Simulation summary

Experimentally, Ti (P6/mmm) at ambient pressure has a C33 of 228.4 GPa (300 K, measured polycrystal stiffness) and a C44 of 70.5 GPa (300 K, measured polycrystal stiffness). Experimentally, Ti (P63/mmc) at ambient pressure has a Poisson's ratio of 0.34 (>99% pure), a longitudinal speed of sound of 6.1 km/s (isotropic) and a transverse speed of sound of 3182 m/s (293 K). Experimentally, Ti (hexagonal, P63/mmc) at ambient pressure has a Debye temperature of 426 K (approximate).
Task: estimate the GGA-PBEsol result for omega-phase Ti (at 12 GPa).
Answer: C33 321.2 GPa, C44 61.30 GPa, isotropic Poisson ratio (VRH) 0.307, polycrystalline longitudinal sound velocity 6.933 km/s, v_t (polycrystal) 3.656 km/s and Debye temperature derived from elastic moduli 493.1 K

Task: estimate the VASP (PBEsol) result for MoTe2 grown at 800 °C (anion share 0.35) with Zr at a doping level of 10^19.8 cm⁻³ (remark: in holes, at the solubility limit).
Answer: log₁₀(doping limit/cm⁻³) 19.06

Q: What does RPBE give for a (0001)-oriented surface of hexagonal Pt3U (P63/mmc)?
A: The H adsorption energy (RPBE) is -0.15 eV, the RPBE adsorption energy of CO is -0.73 eV and the relative adsorption energy E_ad(H) − E_ad(CO) at the RPBE level is 0.59 eV.

Q: What does r²SCAN give for rhombohedral W4B2C3 (R-3m)?
A: The E_f is -0.2 eV atom⁻¹.

Q: What does GGA-PBE give for orthorhombic VTa2SiC (Cmcm)?
A: The density ρ is 11.08 g cm⁻³, the ΔE vs. competing phases is 13 meV per atom, the cohesive energy is 7.42 eV atom⁻¹ and the N(E_F) is 0.51 per eV per atom.

Q: What does a calculation of effective masses (r2SCAN on HSE06+D3's structure, without spin-orbit coupling) give for orthorhombic SnS2 (Pmmn)?
A: The hole effective mass in the lightest direction is 0.44 m_0, the VB1–VB2 splitting at the VBM is 0.00 eV, the minimum energy separation to the next conduction band for states near the CBM is 0.00 eV, the minimum energy spacing between the highest and second-highest valence bands near the band edge is 0.00 eV, the magnitude of the exchange splitting of the conduction band edge is 0.00 eV and the splitting between the spin-up and spin-down valence band maxima is 0.00 eV.

Task: estimate the r2SCAN+rVV10 result for tetragonal CdAgTlSe2 (I-4m2).
Answer: static k value 48

Q: What does r2SCAN+rVV10 give for monoclinic Mn3TlO6 (Cm)?
A: The shear modulus μ is 27 GPa and the Young's modulus E is 72 GPa.

Task: estimate the r²SCAN result for LiCu2 (P-3m1).
Answer: computed band gap 0.0 eV

Q: What does r²SCAN give for tetragonal Au2Li (I4/mmm)?
A: The E_f is -0.4 eV atom⁻¹.

Q: What does r²SCAN give for Mn2RuO4 (P41)?
A: The density ρ is 5.88 g cm⁻³, the ΔE vs. competing phases is 92 meV per atom and the cohesive energy is 5.09 eV atom⁻¹.

Task: estimate the GGA-PBEsol result for neutral V_Se (next to 3 Cd and 1 Hg) in triclinic Hg2Cd4S3Se3 (P1) (24-atom cell, from the pure elements).
Answer: defect formation energy 2.0 eV

Task: estimate the r²SCAN result for monoclinic ThAsSe (P21/c).
Answer: density ρ 8.69 g cm⁻³, ΔE vs. competing phases 7 meV per atom and N(E_F) 0.208 per eV per atom

Q: What does AM05 give for tetragonal ordered CdS0.5Se0.5 (P-4m2) (+2% uniaxial strain along [001], other dimensions held)?
A: The m_e* is 0.08 m_0.

Measurements on InSb (sphalerite, F-43m) find a density of 5778 kg/m³. Measurements on InSb (zincblende, F-43m) find a cohesive energy of 2.8 eV per atom.
Q: What does r²SCAN give for B1 InSb?
A: The density ρ is 6.96 g cm⁻³, the cohesive energy is 2.52 eV atom⁻¹ and the N(E_F) is 0.629 per eV per atom.

Task: estimate the Boltzmann equation in PET-OMAD (on a structure that the potential relaxed and DFT didn't) result for orthorhombic RuTe2 (temperature: 300).
Answer: phonon mean free path at which the normalized cumulative κ_L reaches 0.5 (BTE with an MLFF, T = 300 K) 66.7 nm

Q: What does GGA-PBEsol give for C15 W2Hf (Fd-3m)?
A: The density of states N(E) averaged over approximately E_F ± 0.2 eV is 0.416 states/eV per atom, the Hill-averaged shear modulus G_H is 98.63 GPa, the Young's modulus (Voigt–Reuss–Hill average) is 259.9 GPa, the C11 is 351.2 GPa, the C12 is 180.3 GPa and the C44 is 108.6 GPa.

Task: estimate the GGA-PBEsol result for tetragonal Al2GaAs3 (I-4m2).
Answer: density ρ 4.218 g cm⁻³, mean nearest-neighbour distance 2.458 Å, unit-cell parameter a 4.017 Å, lattice parameter c 17.01 Å and mean bond length between the As site and its 4 nearest neighbours 2.458 Å

Task: estimate the r2SCAN+rVV10 result for orthorhombic Hg3Cs2Po4 (C222).
Answer: E_f -0.5 eV atom⁻¹

Experiment gives NaCl (NaCl structure, Fm-3m) at ambient pressure a band gap of 8.5 eV (approximate value).
Task: estimate the PBE+D3(BJ) result for rocksalt NaCl (at 8 GPa).
Answer: computed smallest valence-to-conduction band gap at the same k-point 6.204 eV

Q: What does the Bethe-Salpeter equation (on r2SCAN's bands) give for ZrCl4 (P2/c)?
A: The total oscillator strength density of the lowest-lying bright exciton is 0.35 per nm³, the exciton singlet–triplet splitting is 236.5 meV, the first bright exciton's oscillator strength in its most strongly absorbed polarisation is 1.1 per nm³, the E_b^BSE (lowest singlet exciton) is 1.848 eV and the energy spacing from the lowest singlet (S_1) to the first bright excitonic state is 604 meV.

Task: estimate the DFT-LDA result for CrB-type CaSi (at 6 GPa) (remark: doubtful).
Answer: average Fermi velocity 3.391 10⁵ m/s

Q: What does GGA-PBEsol give for KNa3O2 (Pn-3m)?
A: The v_t (polycrystal) is 2.430 km/s and the Debye temperature derived from elastic moduli is 321.0 K.

Q: What does r²SCAN give for monoclinic Ir2CuTe4 (P2/m)?
A: The hyperbolic bandwidth is 0.00 eV, the CIELAB chroma is 6, the color coordinate L* is 78, the redness (a*) is -3, the b* value is 5 and the minimum plasma energy over polarizations is 2.69 eV.

Q: What does r2SCAN+D4 give for trigonal Cd2SCl2 (P-3m1)?
A: The E_f is -1.1 eV atom⁻¹.

Task: estimate the DFT-LDA result for tetragonal WLi2S4 (I-4).
Answer: total magnetic moment per atom 0.0 μB/atom

Task: estimate the r2SCAN+U result for TlCr3O8 (C2/m).
Answer: density ρ 4.44 g cm⁻³ and ΔE vs. competing phases -12 meV per atom

Q: What does r2SCAN+rVV10 give for Cs2RbScBr6 (Fm-3m)?
A: The density ρ is 3.73 g cm⁻³, the ΔE vs. competing phases is 36 meV per atom and the cohesive energy is 3.57 eV atom⁻¹.

Task: estimate the HSE result for hexagonal GeSb4Te7 (P-3m1).
Answer: computed smallest direct band-gap energy E_g,dir 0.27 eV

Q: What does r2SCAN+U give for LiFe2Cr3O8 (R3m)?
A: The E_f is -2.1 eV atom⁻¹.

Task: estimate the HSE result for hexagonal Zn3YN3 (P63/m).
Answer: E_f -0.5 eV atom⁻¹

Task: estimate the r²SCAN result for L12 In3U.
Answer: density ρ 9.74 g cm⁻³, ΔE vs. competing phases -129 meV per atom, cohesive energy 3.47 eV atom⁻¹ and N(E_F) 0.46 per eV per atom